Calculated properties

PET-OMat-S (machine-learned potential) predicts that FePb2N2 in I4/mmm (remark: doubtful: it includes the strain energy of another functional's geometry) has a formation energy of 0.61 eV per atom. DFT-PBE predicts that H3B7O9 in R3 has a formation energy of -1.85 eV per atom. r²SCAN+rVV10 gives Zr4Cs3Se8 in Pm a formation energy of -1.62 eV per atom. DFT-r2SCAN gives wakefieldite (VYO4) a formation energy of -3.29 eV per atom. r²SCAN+rVV10 gives Ru2GaRbO6 in P21/m (no spin) a formation energy of -1.45 eV per atom. DFT-PBE gives PuRh3 in Pm-3m a formation energy of -0.39 eV per atom. In experiments on it, the formation enthalpy is -198 kJ/mol (298 K, Knudsen effusion mass spectrometry). DFT-PBE gives PdIn in Pm-3m a formation energy of -0.49 eV per atom. In the lab, PdIn (Pm-3m) shows a formation enthalpy of -122.8 kJ/mol (powder, 320 K, liquid-tin solution calorimetry). DFT-PBE gives Co2ErB2 in P-1 a formation energy of -0.55 eV per atom. DFT-PBEsol gives Th2AcN3 in Immm a formation energy of -1.50 eV per atom. DFT-r2SCAN gives Ga3Mg2Li in P63/mmc a formation energy of -0.16 eV per atom. DFT (LDA) gives Al2Ga4P3As3 in Cm a formation energy of -0.43 eV per atom. r²SCAN+U predicts that CoSr2PoO6 in P21/c has a formation energy of -2.02 eV per atom. DFT-r2SCAN predicts that Cs3Al2F9 in P-6m2 has a formation energy of -3.53 eV per atom. r²SCAN+rVV10 predicts that Mo2Sn9S4 in P-3m1 has a formation energy of -0.25 eV per atom. DFT-PBE predicts that MnCu2P2 in P-4m2 has a formation energy of -0.06 eV per atom. DFT-r2SCAN gives CsSeO3 in P21/m a formation energy of -1.29 eV per atom. DFT-r2SCAN predicts that Co2SmGe2 in I4/mmm has a formation energy of -0.56 eV per atom. r²SCAN+rVV10 gives BaC4O4 in I4/mcm a formation energy of -1.29 eV per atom. PET-OMAD-S (machine-learned potential) gives MoSiC2 in P63mc a formation energy of 0.27 eV per atom. DFT-HSE06 gives Ag2SeO4 in Fddd a formation energy of -0.49 eV per atom. Experiment gives it a formation enthalpy of -420.5 kJ/mol (compiled standard enthalpy of formation). DFT-r2SCAN predicts that SnPt2Lu in P63/mmc has a formation energy of -1.06 eV per atom. DFT-r2SCAN gives MoKAsO6 in P312 a formation energy of -1.78 eV per atom. BLYP gives CoFeB in Ima2 a formation energy of -0.21 eV per atom. DFT-PBEsol gives HgZnS2 in P3m1 a formation energy of -0.46 eV per atom. r²SCAN+rVV10 gives Y7Ir2Se2 in Imm2 a formation energy of -1.16 eV per atom. DFT-r2SCAN predicts that RhLaSi in I41md has a formation energy of -0.99 eV per atom. DFT-PBE predicts that CsKPt in Pnma has a formation energy of -0.03 eV per atom. DFT-PBEsol gives Nb2As3P in Cm a formation energy of -0.64 eV per atom. DFT-r2SCAN predicts that AgF in P63/mmc has a formation energy of -1.14 eV per atom. Experiment gives AgF (rock salt (B1), Fm-3m) a formation enthalpy of -204.6 kJ/mol (298.15 K). r²SCAN+D4 predicts that NOF3 in Cc has a formation energy of -0.58 eV per atom. DFT-r2SCAN predicts that spinel Mn2CdO4 has a formation energy of -1.87 eV per atom. DFT-r2SCAN gives FeGdC2 in Amm2 a formation energy of -0.23 eV per atom.